First-principles data

IrAl3 (P63/mmc), -4.5% biaxial strain in the (0001) plane, other dimensions held
functional: WC
average DOS within approximately ±0.2 eV of the Fermi level: 0.233 states/eV per atom

B2 YZn (Pm3̄m), +1.5% uniaxial strain along [001]
functional: DFT (LDA)
average DOS within approximately ±0.2 eV of the Fermi level: 1.172 states/eV per atom
Fermi velocity averaged over the Fermi surface: 2.740 10⁵ m/s
E(ε) − E(0): 0.645 meV/atom
stress along the uniaxial loading direction (positive for tension): 0.840 GPa

Pt2Si (I4/mmm), at 7.5 GPa
functional: optB88-vdW
average DOS within approximately ±0.2 eV of the Fermi level: 0.254 states/eV per atom
Fermi velocity averaged over the Fermi surface: 10.36 10⁵ m/s

Ta₂W₃(0 1 0) slab (Fmmm), 6.8 Å film
functional: DFT (PBEsol)
average DOS within approximately ±0.2 eV of the Fermi level: 0.958 states/eV per atom

rock-salt NbC, +0.75% uniaxial strain along [001]
functional: PW91
average DOS within approximately ±0.2 eV of the Fermi level: 0.366 states/eV per atom
Fermi velocity averaged over the Fermi surface: 8.090 10⁵ m/s

TaNbCN (P3m1)
functional: BLYP
average DOS within approximately ±0.2 eV of the Fermi level: 0.548 states/eV per atom
Fermi velocity averaged over the Fermi surface: 3.710 10⁵ m/s

Pd2HgCoO4 (C2/m), (100) surface, 5.9 Å film
functional: DFT (LDA)
average DOS within approximately ±0.2 eV of the Fermi level: 0.452 states/eV per atom

ReTe₂ (P3̄m1)
functional: DFT (LDA)
average DOS within approximately ±0.2 eV of the Fermi level: 0.845 states/eV per atom
Fermi velocity averaged over the Fermi surface: 2.921 10⁵ m/s
spin polarization ratio near the Fermi energy: 29.57 %
maximum local spin moment: 0.826 μ_B
ΔE relative to 2H: 121.2 meV/atom

HfMoN₂ (P6̄m2)
functional: DFT (LDA)
average DOS within approximately ±0.2 eV of the Fermi level: 0.291 states/eV per atom
Fermi velocity averaged over the Fermi surface: 2.387 10⁵ m/s

rock-salt ZrC
functional: DFT (PBE)
average DOS within approximately ±0.2 eV of the Fermi level: 0.154 states/eV per atom
Fermi velocity averaged over the Fermi surface: 5.622 10⁵ m/s
modulus of rigidity (Hill average): 163.4 GPa
polycrystalline Young's modulus (Hill): 394.0 GPa
C11: 461.9 GPa
C12: 103.2 GPa
experimental value: shear modulus 170 GPa (cubic, polycrystal, 293 K), Young's modulus 402 GPa (nanoindentation), C11 472 GPa (single crystal, 298 K, carbon-deficient, ZrC0.89 to ZrC0.94), C12 100 GPa (roughly, at room temperature, from phonon dispersion curves)

TiTaNbAl₅ (P4/mmm)
functional: optB86b-vdW
average DOS within approximately ±0.2 eV of the Fermi level: 0.361 states/eV per atom

Si₂CGe(112̄0) slab (P3m1), 5.2 Å film
functional: DFT (r2SCAN)
average DOS within approximately ±0.2 eV of the Fermi level: 0.134 states/eV per atom